compound  space group  case  functional  result  measured
ReFeP  -  (010) thin film, around 8 Å in thickness  MS-PBEl  work function 4.8 eV  -
CaFe4Al8  I4/mmm  -  r2SCAN meta-GGA  maximum magnetic moment on an individual atom 2.13 μB; magnetization 0.48 T; magnitude of the spin polarisation P at the Fermi energy 35 %; FM stabilisation energy against the most favourable competing order 26 meV per magnetic atom  ordered moment 0.714 μB (for Fe, 4 K, neutron powder diffraction)
HoAs(100)/CoS2(100) stack  -  -  r²SCAN+rVV10  separation work 1.07 J/m²; shortest distance across the interface 2.79 Å; work function difference (film minus the substrate) -0.75 eV  -
Y2Zn2Sn  P4/mbm  -  r2SCAN meta-GGA  ε′(633 nm) 2.7; absorptive part ε_2 of the complex permittivity for 633 nm light 23  -
SnBiSbTe4  P2/m  -  HISS  theoretical E_gap 0.8 eV  -
Ti4NbZn  C2/m  -  r2SCAN meta-GGA  C44 79.7 GPa; C55 53.7 GPa; C66 70.8 GPa; C15 13.2 GPa; C25 4.3 GPa; C35 -10.8 GPa  -
SrCrO4(001)  I41/a  6.1 Å thin film  r²SCAN+rVV10  specific surface energy 0.6 J/m²  -
Y5NiAu4  P4/mmm  -  r2SCAN meta-GGA  ΔH_f -0.8 eV/atom  -